TiAl (P2/m) by DFT (PBEsol) -> volume per atom 16 Å³/atom
CsCl-type VMn by DFT (PBEsol) -> volume per atom 11 Å³/atom; vs measured: volume = 12.19 Å³/atom (diffraction)
Li3Ca4IrN4 (No. 65) by DFT (PBEsol) -> volume per atom 15 Å³/atom
B2 MgAg (No. 221), +3% biaxial strain in the (001) plane by EAM (force field) -> volume per atom 20 Å³/atom; vs measured: unstrained MgAg (Pm-3m): volume = 18.00 Å³/atom (diffraction)
CsHgI2Br (No. 55), no spin by r2SCAN+rVV10 -> volume per atom 41 Å³/atom
Ca2AuPb (P4/mmm) by r2SCAN meta-GGA -> volume per atom 26 Å³/atom
Na4HgCd2Ga (No. 115), no spin by r2SCAN meta-GGA -> volume per atom 23 Å³/atom
TiFeCo3Al3 (No. 160) by DFT (PBE) -> volume per atom 12 Å³/atom